Compound, Functional, Average volume per atom [A^3/atom], observed
rock-salt thorium monoarsenide, r2SCAN, 27.2, volume = 26.62 Å³/atom (diffraction)
cubic zinc(II) selenide, r2SCAN+D3(BJ), 22.4, volume = 22.76 Å³/atom (diffraction)